Simulation summary

[DFT-r2SCAN] Ag2NiCr2Se6 (C2/m, #12): modulus of rigidity (G) = 16.7 GPa, modulus of elasticity in tension = 45.9 GPa, ν = 0.37, mass per unit volume = 6.27 g/cc, modulus of hydrostatic compression = 53.1 GPa, Ranganathan–Ostoja-Starzewski anisotropy index = 4.3
[DFT-r2SCAN] BeSnF6 (R-3): modulus of rigidity (G) = 47 GPa, modulus of elasticity in tension = 105 GPa
[r²SCAN+rVV10] Rb2Mo3As3 (P-6m2, #187): modulus of rigidity (G) = 25.2 GPa, modulus of elasticity in tension = 63.0 GPa, ν = 0.25, mass per unit volume = 5.46 g/cc, modulus of hydrostatic compression = 36.0 GPa, Ranganathan–Ostoja-Starzewski anisotropy index = 2.3
[DFT-r2SCAN] Ba2Pd6SiSb (R-3m, #166): modulus of rigidity (G) = 14.3 GPa, modulus of elasticity in tension = 40.5 GPa, ν = 0.42, mass per unit volume = 7.73 g/cc, modulus of hydrostatic compression = 84.4 GPa, Ranganathan–Ostoja-Starzewski anisotropy index = 15
[DFT-r2SCAN] Fe5Zn3 (Cmmm, #65): modulus of rigidity (G) = 51.1 GPa, modulus of elasticity in tension = 137 GPa, ν = 0.34, mass per unit volume = 7.99 g/cc, modulus of hydrostatic compression = 143 GPa, Ranganathan–Ostoja-Starzewski anisotropy index = 8.2
[r²SCAN+rVV10] Co2Al3 (I4/mmm): modulus of rigidity (G) = 103 GPa, modulus of elasticity in tension = 255 GPa
[r²SCAN+rVV10] BiSbS3 (Pnma, #62): modulus of rigidity (G) = 9.1 GPa, modulus of elasticity in tension = 24.7 GPa, ν = 0.36, mass per unit volume = 5.33 g/cc, modulus of hydrostatic compression = 27.6 GPa, Ranganathan–Ostoja-Starzewski anisotropy index = 6.9
[r²SCAN+U] TiVO4 (Amm2, #38): modulus of rigidity (G) = 107 GPa, modulus of elasticity in tension = 272 GPa
[DFT-r2SCAN] V4GeC2S (P-6m2, #187): modulus of rigidity (G) = 113 GPa, modulus of elasticity in tension = 286 GPa, ν = 0.26, mass per unit volume = 6.02 g/cc, modulus of hydrostatic compression = 199 GPa, Ranganathan–Ostoja-Starzewski anisotropy index = 0.44
[DFT-r2SCAN] Hf2N2S (Immm, #71): modulus of rigidity (G) = 71.7 GPa, modulus of elasticity in tension = 184 GPa, ν = 0.29, mass per unit volume = 8.36 g/cc, modulus of hydrostatic compression = 141 GPa, Ranganathan–Ostoja-Starzewski anisotropy index = 1.6
[r²SCAN+U] Sr3Ta2VO9 (P-3m1, #164): modulus of rigidity (G) = 97.4 GPa, modulus of elasticity in tension = 243 GPa, ν = 0.25, mass per unit volume = 7.03 g/cc, modulus of hydrostatic compression = 160 GPa, Ranganathan–Ostoja-Starzewski anisotropy index = 0.21
[DFT-r2SCAN] La2Ir3Al9 (Cmcm, #63): modulus of rigidity (G) = 81.9 GPa, modulus of elasticity in tension = 203 GPa, ν = 0.24, mass per unit volume = 7.46 g/cc, modulus of hydrostatic compression = 128 GPa, Ranganathan–Ostoja-Starzewski anisotropy index = 0.09
[DFT-r2SCAN] Ir2HfSi (Pnma, #62): modulus of rigidity (G) = 92 GPa, modulus of elasticity in tension = 247 GPa
[DFT-r2SCAN] alpha-Zn2V2O7 (C2/c): modulus of rigidity (G) = 31.8 GPa, modulus of elasticity in tension = 81.5 GPa, ν = 0.28, mass per unit volume = 3.95 g/cc, modulus of hydrostatic compression = 51.2 GPa, Ranganathan–Ostoja-Starzewski anisotropy index = 1.2; vs lab value: bulk modulus 58 GPa (powder, synchrotron XRD under pressure)
[DFT-r2SCAN] CuTaS3 (Pnma): modulus of rigidity (G) = 28 GPa, modulus of elasticity in tension = 71 GPa
[r²SCAN+U] SrCaMnF6 (P312): modulus of rigidity (G) = 25.1 GPa, modulus of elasticity in tension = 66.8 GPa, ν = 0.33, mass per unit volume = 3.51 g/cc, modulus of hydrostatic compression = 59.8 GPa, Ranganathan–Ostoja-Starzewski anisotropy index = 1.3